Hf2RhIrBi2 in Pm by r2SCAN meta-GGA => computed least direct gap 0.14 eV, computed band gap with spin-orbit coupling 0.10 eV
RbCeON in R3m by HSE06 hybrid DFT => computed least direct gap 3.21 eV, computed band gap with spin-orbit coupling 3.06 eV, computed least direct gap with spin-orbit coupling 3.06 eV
BiP3O9 in P21/c by r2SCAN meta-GGA => computed least direct gap 5.36 eV, computed band gap with spin-orbit coupling 4.26 eV
BiSbTe3 in R3m by HSE06 hybrid DFT => computed least direct gap 0.48 eV
Sr2ZnSb2 in Ibam by HSE06 hybrid DFT => computed least direct gap 0.91 eV, computed band gap with spin-orbit coupling 0.20 eV, computed least direct gap with spin-orbit coupling 0.72 eV
V4Re2Si4O25 in P-1 by HSE06 hybrid DFT => computed least direct gap 5.12 eV, computed band gap with spin-orbit coupling 5.08 eV
Fe10O11F9 in P1 by r2SCAN+U => computed least direct gap 0.31 eV
ordered Rb0.5Na0.5CdSb in P-3m1 by HSE06 hybrid DFT => computed least direct gap 0.40 eV, computed band gap with spin-orbit coupling 0.14 eV, computed least direct gap with spin-orbit coupling 0.17 eV
C12H16Cs2N12O16Zn in C2/m by HSE06 hybrid DFT => computed least direct gap 6.17 eV, computed band gap with spin-orbit coupling 6.17 eV
CsPdScCl6 in P312 by r2SCAN+rVV10 => computed least direct gap 2.21 eV
AgUBr6 in C2 by HSE06 hybrid DFT => computed least direct gap 2.33 eV
α-PbO2-type SnO2 by HSE06 hybrid DFT => computed least direct gap 3.22 eV, computed band gap with spin-orbit coupling 3.22 eV, density 7.07 g/cm³, energy above competing phases 19 meV/atom; vs measured: SnO2 (P42/mnm): density 6.95 g/cm³ (298 K); SnO2 (Pbcn): band gap 3.74 eV (film, optical transmission)
ordered Sr0.5Ca0.5As in P-62m by GW (G0W0 from r2SCAN) => computed least direct gap 1.88 eV, quasiparticle weight at valence top 0.77, quasiparticle weight at conduction bottom 0.78, computed band gap with spin-orbit coupling 0.95 eV, computed least direct gap with spin-orbit coupling 1.84 eV
CsAgSiF6 in P312 by r2SCAN meta-GGA => computed least direct gap 3.93 eV
maricite NaFePO4 by HSE06 hybrid DFT => computed least direct gap 4.08 eV
Cs3DyF6 in C2/m by HSE06 hybrid DFT (remark: 4f levels left out) => computed least direct gap 8.20 eV
Cu2CdSn3S8 in P4332 by HSE06 hybrid DFT => computed least direct gap 1.86 eV, computed band gap with spin-orbit coupling 1.63 eV
TlFe2PdBr8 in Cm by HSE06 hybrid DFT => computed least direct gap 1.56 eV
As2Te2S in R-3m by HSE06 hybrid DFT => computed least direct gap 1.11 eV
Y6MgSi2S14 in P3 by HSE06 hybrid DFT => computed least direct gap 3.18 eV, computed band gap with spin-orbit coupling 3.06 eV; vs measured: Y6MgSi2S14 (hexagonal, P63): band gap 2.26 eV
Ca(NH2SO3)2·4H2O in C2/c by HSE06 hybrid DFT => computed least direct gap 6.82 eV, computed band gap with spin-orbit coupling 6.77 eV
NiFeSi2O6 in C2/c by HSE06 hybrid DFT => computed least direct gap 3.88 eV
Na2PbNiO4 in P2/m by HSE06 hybrid DFT => computed least direct gap 2.25 eV, computed band gap with spin-orbit coupling 2.24 eV
LaBiS3 in P21/c by HSE06 hybrid DFT => computed least direct gap 2.31 eV, computed band gap with spin-orbit coupling 1.94 eV, computed least direct gap with spin-orbit coupling 1.97 eV
Sr2GeSe3 in C2/c by HSE06 hybrid DFT => computed least direct gap 2.92 eV, computed band gap with spin-orbit coupling 2.78 eV
ThTe3 in P21/m by HSE06 hybrid DFT => computed least direct gap 1.11 eV, computed band gap with spin-orbit coupling 0.78 eV, computed least direct gap with spin-orbit coupling 0.91 eV
Li3FeAl2O6 in C2/m by HSE06 hybrid DFT => computed least direct gap 3.82 eV
C11H12O6 in P-1 by HSE06 hybrid DFT => computed least direct gap 4.08 eV, computed band gap with spin-orbit coupling 4.03 eV
Sr5(BO3)3Br in C2221 by HSE06 hybrid DFT => computed least direct gap 5.75 eV, computed band gap with spin-orbit coupling 5.63 eV
Ca5As2OS in Cmc21 by r2SCAN meta-GGA => computed least direct gap 1.51 eV
NaScBr3 in P-1 by r2SCAN+rVV10 => computed least direct gap 0.71 eV
CaNiGe2O6 in P21/c by HSE06 hybrid DFT => computed least direct gap 4.22 eV